DFT results

crystal; space group; functional; result; measured
CdZnSeTe; R3m; PBEsol; "lowest optical-branch frequency at the BZ center (negative for an imaginary mode) 38.14 cm⁻¹; isotropically averaged linear thermal expansion coefficient (TEC) at room temperature 6.770 ×10⁻⁶ K⁻¹; Gruneisen gamma at room temperature 0.733; isobaric heat capacity at room temperature 96.60 J/(mol K); entropy S at T = 298.15 K 166.52 J/(mol K)"; -
A15 Zr3Au; -; PET-OMAD-S (machine-learned potential); "lowest optical-branch frequency at the BZ center (negative for an imaginary mode) 89.37 cm⁻¹; isotropically averaged linear thermal expansion coefficient (TEC) at room temperature 9.099 ×10⁻⁶ K⁻¹; Gruneisen gamma at room temperature 1.626; isobaric heat capacity at room temperature 97.80 J/(mol K); entropy S at T = 298.15 K 157.00 J/(mol K)"; -
Ga2AlBSb4; P-42m, tetragonal; PBEsol; "lowest optical-branch frequency at the BZ center (negative for an imaginary mode) 51.35 cm⁻¹; isotropically averaged linear thermal expansion coefficient (TEC) at room temperature 5.119 ×10⁻⁶ K⁻¹; Gruneisen gamma at room temperature 0.646; isobaric heat capacity at room temperature 181.36 J/(mol K); entropy S at T = 298.15 K 268.40 J/(mol K)"; -
MgAg2SiS4; P-42m, tetragonal; r2SCAN; "lowest optical-branch frequency at the BZ center (negative for an imaginary mode) 37.48 cm⁻¹; isotropically averaged linear thermal expansion coefficient (TEC) at room temperature 5.622 ×10⁻⁶ K⁻¹; Gruneisen gamma at room temperature 0.636; isobaric heat capacity at room temperature 176.80 J/(mol K); entropy S at T = 298.15 K 258.32 J/(mol K)"; -
InAl4As3P2; Imm2, orthorhombic; PBEsol; "lowest optical-branch frequency at the BZ center (negative for an imaginary mode) 52.86 cm⁻¹; isotropically averaged linear thermal expansion coefficient (TEC) at room temperature 2.878 ×10⁻⁶ K⁻¹; Gruneisen gamma at room temperature 0.402; isobaric heat capacity at room temperature 219.4 J/(mol K); entropy S at T = 298.15 K 282.0 J/(mol K)"; -
Cu3TaSe2Te2; Cmm2, orthorhombic; PET-OMAD-S (machine-learned potential); "lowest optical-branch frequency at the BZ center (negative for an imaginary mode) 62.67 cm⁻¹; isotropically averaged linear thermal expansion coefficient (TEC) at room temperature 10.86 ×10⁻⁶ K⁻¹; Gruneisen gamma at room temperature 0.691; isobaric heat capacity at room temperature 192.00 J/(mol K); entropy S at T = 298.15 K 308.00 J/(mol K)"; -
Nb3Sb; Pm-3n, cubic; r2SCAN; "lowest optical-branch frequency at the BZ center (negative for an imaginary mode) 111.9 cm⁻¹; isotropically averaged linear thermal expansion coefficient (TEC) at room temperature 6.844 ×10⁻⁶ K⁻¹; Gruneisen gamma at room temperature 1.732; isobaric heat capacity at room temperature 96.48 J/(mol K); entropy S at T = 298.15 K 126.88 J/(mol K)"; Nb0.75Sb0.25 (alloy, Pm-3n): heat capacity = 24.45 J/(mol K) (300 K, heat-pulse calorimetry)
TaNiSi4; R-3m, rhombohedral; r2SCAN; "lowest optical-branch frequency at the BZ center (negative for an imaginary mode) 115.6 cm⁻¹; isotropically averaged linear thermal expansion coefficient (TEC) at room temperature 9.840 ×10⁻⁶ K⁻¹; in-plane (⊥ c) coefficient of linear thermal expansion at room temperature 11.53 ×10⁻⁶ K⁻¹; linear thermal expansion coefficient parallel to the c axis at room temperature 6.459 ×10⁻⁶ K⁻¹; Gruneisen gamma at room temperature 1.954; isobaric heat capacity at room temperature 131.88 J/(mol K)"; -